Simulation summary

According to r2SCAN meta-GGA, V5C4 (space group I4/m) has a density of 5.70 g/cm³, a cohesive energy of 6.60 eV/atom and a states at Fermi level of 0.54 per eV per atom. According to VASP (PBEsol with hybrid band edges), GaAs with Mg impurities at 10^17.2 cm⁻³, grown at 520 °C under conditions corresponding to 0.6 on a scale from anion-poor (0) to anion-rich (1) has a log10 of the holes per cm³ of 17.17, a log10 of the compensating charge per cm³ of 12.52 and a supersaturation of -0.115 eV. At the r2SCAN+rVV10 level, Fr2NaAlI6 (space group Fm-3m) shows a density of 5.15 g/cm³ and an energy above competing phases of 62 meV/atom. At the r2SCAN meta-GGA level, double perovskite lanthanum zinc titanate shows a magnetic moment of 0.00 μB/atom. According to GGA-PBEsol, TiNiP (space group Pnma) has a lowest plasma frequency of any direction of 1.85 eV, a highest plasma frequency of any direction of 2.49 eV, a root-mean-square Fermi velocity of 1.77 10⁵ m/s, a resistivity times mean free path of 20.2 10⁻¹⁶ Ω m², a resistivity times mean free path, along the best axis of 14.7 10⁻¹⁶ Ω m² and a resistivity times mean free path, along the worst axis of 26.9 10⁻¹⁶ Ω m². According to GGA-PBE, CuCdF4 (space group I4/mcm) has a largest atomic moment of 0.70 μB, a magnetisation of 0.00 T and a lead of parallel spins over the best other order of -3 meV per magnetic atom. According to our DFT code (PBE) with saddles, TiN (4 nm) with Hf + Cl at the Σ5(210) GBs has a log10 of the lifetime in hours of 13.3, a migration barrier of copper of 1.21 eV and a boundary energy of 0.217 J/m². According to GGA-PBE, GaAlN2 (space group P3m1) has an electron effective mass of 0.25 m_e. According to PET-OMat-S (machine-learned potential), hcp Ag (space group P63/mmc) (at 1.5 GPa) has a lowest optical phonon at the zone centre (negative if imaginary) of 63.59 cm⁻¹. According to diffusion Monte Carlo on cohesion (with LDA's fixed nodes), ClO2F (space group Cm) has a cohesive energy by diffusion Monte Carlo of 1.91 eV per atom. At the r2SCAN+U level, CaMn(BO3)2 (space group R-3) shows a formation energy of -2.65 eV/atom. In the lab, WSi2 (I4/mmm) shows a formation enthalpy of -22.2 kcal/mol (298 K, listed as formation energy). At the r2SCAN meta-GGA level, alpha-tungsten disilicide shows a formation energy of -0.31 eV/atom. Experiment gives unstrained C (Fd-3m) a thermal conductivity of 2200 W/(m K) (300 K). Experiment gives unstrained C (diamond, Fd-3m) a thermal conductivity of 2000 W/(m K). At the PET-OMat-S (machine-learned potential) level, diamond (carbon) (+0.8% uniaxial strain along [001]) shows a mean lattice thermal conductivity at 300 K of 2134 W/(m K), a lattice thermal conductivity across the c axis at 300 K of 2123 W/(m K), a lattice thermal conductivity along the c axis at 300 K of 2156 W/(m K) and a mean lattice thermal conductivity at 300 K with a single isotope of each element of 3031 W/(m K). According to r2SCAN+rVV10, WO2F (space group Imma) has a magnetic moment of 0.00 μB/atom. Experimentally, Cr (Im-3m) has a volume of 11.99 Å³/atom (diffraction). At the GGA-PBE level, α-chromium (remark: doubtful) shows a volume of 11.5 Å³/atom. At the r2SCAN meta-GGA level, ZrH3 (zirconium trihydride) (space group Pm-3n) shows a states at Fermi level of 0.212 per eV per atom. According to r2SCAN meta-GGA, U3O6F (space group P-1) has a magnetic moment of 0.50 μB/atom. According to PET-OMat-S (machine-learned potential), CdAs2 (space group I4122) (-1.6% biaxial strain in the (001) plane) has a volume of 26.1 Å³/atom. According to r2SCAN meta-GGA, Tb2O2S (terbium oxysulfide) (space group P-3m1) (remark: 4f moments left out) has a magnetic moment of 0.00 μB/atom. At the r2SCAN+rVV10 level, Eu3Be3AsP2 (space group P-62m) shows a formation energy of -0.96 eV/atom. According to r2SCAN meta-GGA, Li3In2 (space group R-3m) has a resistivity at 300 K of 11.7 μΩ cm. At the r2SCAN meta-GGA level, the La2Rh2Ga(11-1) surface (space group C2/c) shows an adsorption energy of N by the try's functional of -1.46 eV. According to r2SCAN+rVV10, potassium tetrasilicate wadeite has a lowest optical vibration at Γ of 89 cm⁻¹ and a highest vibration at Γ, with the longitudinal shift of 1209 cm⁻¹. At the GGA-PBEsol level, NbRu3Al2 (space group P-3m1) shows a resistivity at 300 K of 17.4 μΩ cm. At the r2SCAN+rVV10 level, Cs2AgPbBr2Cl4 (space group I4/mmm) shows a volume of 31.6 Å³/atom. According to r2SCAN meta-GGA, LiN (space group Immm) has a volume of 9.2 Å³/atom. According to GGA-PBE, Nb2Fe4Co7 (space group R-3m) has a magnetic moment of 1.33 μB/atom. According to r2SCAN meta-GGA, Nb2AlC MAX phase (space group P63/mmc) has a formation energy of -0.63 eV/atom. At the HSE06 hybrid DFT level, Tc5ZnGa3Si6 (space group Cm) shows a calculated band gap of 1.05 eV. Measurements on TiO2 (I41/amd) at ambient pressure find a volume of 11.37 Å³/atom (298 K, diffraction). At the GGA-PBEsol level, anatase TiO2 (space group I41/amd) (at 5 GPa) shows a volume of 11.0 Å³/atom. As measured, PbHfO3 (perovskite, Pbam) has a band gap of 3.4 eV (optical measurement). At the DD-r2SCANH with spin-orbit coupling level, PbHfO3 (lead hafnate) (space group R3c) shows a calculated band gap of 4.34 eV. As measured, FeO(OH) (goethite (α), Pnma) has a density of 4.3 g/cm³. According to r2SCAN+U, FeO(OH) (iron oxyhydroxide) (space group I41md) has a density of 3.70 g/cm³ and an energy above competing phases of 104 meV/atom.